Calculated properties

Within LDA, LiLuNiSn in F-43m is found to have a cell volume per atom of 15.6 Å³ per atom. CaO8TcV2 in C2/m was studied in HSE06, where its cell volume per atom equals 13.9 Å³ per atom. Experiment gives unstrained SiO2 (P3221) a volume of 12.56 Å³/atom (298 K, diffraction). SiO2 in P212121 (+2% biaxial strain in the (010) plane) was studied in PET-OMAD-S (machine-learned potential), where its cell volume per atom equals 15.5 Å³ per atom. HgS6Zn5 in C222 was studied in optPBE-vdW, where its cell volume per atom equals 21.5 Å³ per atom.